Compound & Symmetry & measured & Theory & Result \\
\hline
half-Heusler titanium cobalt antimonide & F$\bar{4}$3m, No. 216 & hole mass = 0.59 m_e (half-Heusler C1b, single crystal, light holes, ARPES) & r2SCAN & electron density of states mass 4.3 m_e; effective density of conduction states at 300 K 2.3e+20 per cm³; distance to the next conduction band 0.25 eV; hole mass 1.2 m_e; hole density of states mass 4.4 m_e; effective density of valence states at 300 K 2.3e+20 per cm³ \\
CaGeVO$_{5}$ & C2/c, No. 15 & - & r²SCAN+U & electron density of states mass 4.0 m_e; effective density of conduction states at 300 K 2e+20 per cm³; distance to the next conduction band of its spin 0.00 eV; hole mass 6.4 m_e; hole density of states mass 6.8 m_e; effective density of valence states at 300 K 4.5e+20 per cm³ \\
RbGeSbO$_{5}$ & Pna2$_{1}$, No. 33 & - & r2SCAN & electron density of states mass 0.38 m_e; effective density of conduction states at 300 K 5.9e+18 per cm³; distance to the next conduction band 0.87 eV; hole mass 8.3 m_e; hole density of states mass 13 m_e; effective density of valence states at 300 K 1.2e+21 per cm³ \\
BaLu6Ge7O24 & P21/m & - & r2SCAN & electron density of states mass 0.43 m_e; effective density of conduction states at 300 K 7e+18 per cm³; distance to the next conduction band 0.05 eV; hole mass 11 m_e; hole density of states mass 9.4 m_e; effective density of valence states at 300 K 7.3e+20 per cm³ \\
AgCrF$_{6}$ & P$\bar{1}$, No. 2 & - & r²SCAN+U+rVV10 & electron density of states mass 7.2 m_e; effective density of conduction states at 300 K 4.8e+20 per cm³; distance to the next conduction band of its spin 0.22 eV; distance to the conduction bottom of the other spin 1.80 eV; hole mass 5.3 m_e; hole density of states mass 5.3 m_e \\
TlAuThTe$_{3}$ & Cmcm, No. 63 & - & r²SCAN+rVV10 & electron density of states mass 2.4 m_e; effective density of conduction states at 300 K 9.5e+19 per cm³; distance to the next conduction band 0.00 eV; hole mass 0.81 m_e; hole density of states mass 1.6 m_e; effective density of valence states at 300 K 5e+19 per cm³ \\
K4NaH5 & R-3m & - & r2SCAN & electron density of states mass 1.4 m_e; effective density of conduction states at 300 K 4.1e+19 per cm³; distance to the next conduction band 0.26 eV; hole mass 8.9 m_e; hole density of states mass 14 m_e; effective density of valence states at 300 K 1.4e+21 per cm³ \\
Cd$_{2}$ScSbO$_{6}$ & R3, No. 146 & - & r2SCAN & electron density of states mass 0.31 m_e; effective density of conduction states at 300 K 4.4e+18 per cm³; distance to the next conduction band 2.53 eV; hole mass 2.6 m_e; hole density of states mass 4.1 m_e; effective density of valence states at 300 K 2.1e+20 per cm³ \\
Na$_{7}$O$_{2}$I$_{3}$ & I4/mmm, No. 139 & - & r2SCAN & electron density of states mass 0.30 m_e; effective density of conduction states at 300 K 4.1e+18 per cm³; distance to the next conduction band 1.05 eV; hole mass 6.6 m_e; hole density of states mass 7.9 m_e; effective density of valence states at 300 K 5.5e+20 per cm³ \\
Na$_{2}$CeSbTe$_{4}$ & P2/m, No. 10 & - & r²SCAN+rVV10 & electron density of states mass 0.28 m_e; effective density of conduction states at 300 K 3.6e+18 per cm³; distance to the next conduction band of its spin 0.49 eV; distance to the conduction bottom of the other spin 0.03 eV; hole density of states mass 17 m_e; effective density of valence states at 300 K 1.7e+21 per cm³ \\
Cs$_{2}$AgPu$_{3}$O$_{12}$ & R$\bar{3}$m, No. 166 & - & r2SCAN & electron density of states mass 3.2 m_e; effective density of conduction states at 300 K 1.4e+20 per cm³; distance to the next conduction band of its spin 0.19 eV; distance to the conduction bottom of the other spin 0.04 eV; hole mass 9.6 m_e; hole density of states mass 8.3 m_e \\
La$_{2}$MgMnO$_{6}$ & R$\bar{3}$, No. 148 & - & r²SCAN+U & electron density of states mass 2.1 m_e; effective density of conduction states at 300 K 7.5e+19 per cm³; distance to the next conduction band of its spin 0.24 eV; hole mass 3.2 m_e; hole density of states mass 3.1 m_e; effective density of valence states at 300 K 1.4e+20 per cm³ \\